Computed values

1. BaSn3 in P63/mmc: r2SCAN+rVV10 V/N 31.5 Å^3/atom [lab value: volume 30.93 Å³/atom (120 K, diffraction)]
2. RuGa₂ in Fddd, (111) face, Ga-terminated, with Ga and Ru beneath: r²SCAN theoretical electronic band gap of the surface 0.00 eV
3. Ge₃Te₂O₁₂ in R3̄: r²SCAN V/N 14.0 Å^3/atom
4. PaNp₂S₆ in Immm, Np-237 Mossbauer data: r²SCAN Np Mössbauer isomer shift with respect to NpAl₂ 14 mm/s
5. Lu2ZnC in P63/mmc: HSEsol theoretical energy gap 0.00 eV
6. Ti₂Pd₂Cu₃ in C2/m: r²SCAN bulk modulus 167 GPa
7. AlN in R3m, electrons: r2SCAN + spin-orbit coupling S at carrier concentration 1e+18 cm⁻³ and T = 900 K -635 μV K⁻¹, S at carrier concentration 1e+19 cm⁻³ and T = 900 K -438 μV K⁻¹, S at carrier concentration 1e+20 cm⁻³ and T = 900 K -244 μV K⁻¹, S at carrier concentration 1e+21 cm⁻³ and T = 900 K -85 μV K⁻¹
8. Hg3MnBr8 in R-3m: r2SCAN+U+rVV10 shifted to the HSE06 gap long-wavelength refractive index 2.15, ε_inf 4.61, real part of the complex refractive index at 589 nm 2.25, birefringence in the long-wavelength limit 0.050, optical birefringence at 589 nm 0.053, direct optical absorption onset E_onset at 1 μm⁻¹ 3.20 eV
9. BaSrAmHfO₆ in P1̄: r²SCAN ΔE_hull 46 meV per atom, cohesive energy per atom 6.28 eV/atom, ρ 8.13 g/cm3, energy of formation including the spin-orbit interaction -3.365 eV/atom
10. Ba₄Ge₂Bi₅ in P2/m: r2SCAN+rVV10 V_zz(Ge) -10.8 ×10²¹ V/m², Ge-site field-gradient asymmetry parameter 0.47, size of the Ge NMR quadrupolar coupling C_Q 51.0 MHz, highest Ge NQR frequency 8.34 MHz
11. NaTmSe₂ in R3̄m: PBEsol+SOC magnetic moment per atom 0.41 Bohr magnetons per atom
12. NaCl-type RbBr: r²SCAN ρ 3.31 g/cm3, cohesive energy per atom 3.03 eV/atom [lab value: density 3.35 g/cm³ (single crystal, 300 K), cohesive energy 141.6 kcal/mol (298 K)]
13. Li₂S(110) with a LaFeO₃(100) overlayer: r2SCAN+rVV10 with HSE06 band edges valence band lineup (LaFeO₃ measured from Li₂S) -0.936 eV, conduction band lineup (LaFeO₃ measured from Li₂S) -1.60 eV
14. Ti2MnCoRh2Ga2 in P-4m2: r²SCAN V_zz(Ti) -0.52 ×10²¹ V/m², Ti-site field-gradient asymmetry parameter 0.77, size of the Ti NMR quadrupolar coupling C_Q 3.12 MHz, highest Ti NQR frequency 0.626 MHz, V_zz(Mn) 0.23 ×10²¹ V/m², Mn-site field-gradient asymmetry parameter 0.00
15. HfPtNiCu in F4̄3m: PET-OMat-S (machine-learned potential) minimum optical phonon frequency ω_min at the Γ point (imaginary modes negative) 114.1 cm^-1
16. AlInP₂(112) [zincblende (110)]/Cu₂SiSe₃(010) interface: r2SCAN+rVV10 work of separation (WoS) 1.60 J/m², shortest distance across the interface 2.21 Å, dipole potential step across the interface -0.488 eV
17. NbV₂Sn in P4/mmm: r²SCAN ω_p 3.24 eV, √⟨v_F²⟩ 2.97 ×10⁵ m/s, product of resistivity and mean free path 14.7 ×10⁻¹⁶ Ω m², smallest principal plasma frequency 3.18 eV, plasma frequency along the direction where it is highest 3.37 eV, resistivity–mean free path product along the best axis 14.3 ×10⁻¹⁶ Ω m²
18. HfBe in Cmcm: r²SCAN spectral extent of optical hyperbolicity 0.00 eV, interband ε_2 averaged over 800–2500 nm 32
19. Be₇B₂C₃ in R3m: HSE06 theoretical energy gap 1.27 eV
20. MgTiCuZn in F4̄3m: r²SCAN elastic stiffness C11 142 GPa, elastic stiffness C12 83.2 GPa, elastic stiffness C44 88.4 GPa
21. Ca2TaN3 in Cmc21: r²SCAN ΔE_hull 49 meV per atom, cohesive energy per atom 5.85 eV/atom, ρ 5.89 g/cm3, energy of formation including the spin-orbit interaction -1.430 eV/atom
22. CsNa3Pb4Cl12 in Im-3: r2SCAN+rVV10 V_zz(Cs) 0.00 ×10²¹ V/m², V_zz(Na) 1.73 ×10²¹ V/m², Na-site field-gradient asymmetry parameter 0.16, size of the Na NMR quadrupolar coupling C_Q 4.34 MHz, highest Na NQR frequency 2.18 MHz, V_zz(Pb) 0.36 ×10²¹ V/m²
23. AgInSeS in I2₁2₁2₁, holes: r2SCAN + spin-orbit coupling (remark: The undoped crystal's own electrons and holes change the coefficient by 10 μV/K or more up to 10¹⁸ per cm³ at 600 K and up to 10¹⁹ at 900 K, and the second set's often at heavier doping and lower temperature too. Those values, of which some even have their sign reversed, hang on the gap, and on giving electrons and holes the same relaxation time. r2SCAN usually makes a gap too narrow. HSE06 gives these bands a gap of 1.23 eV) largest ratio of power factor to scattering time at 300 K with a thermopower of at least 100 μV/K in magnitude 8.1 ×10¹⁰ W/(m K² s)
24. LaIr3B in Cm, (001) surface: r²SCAN r2SCAN E_ads(N₂, molecular) -1.84 eV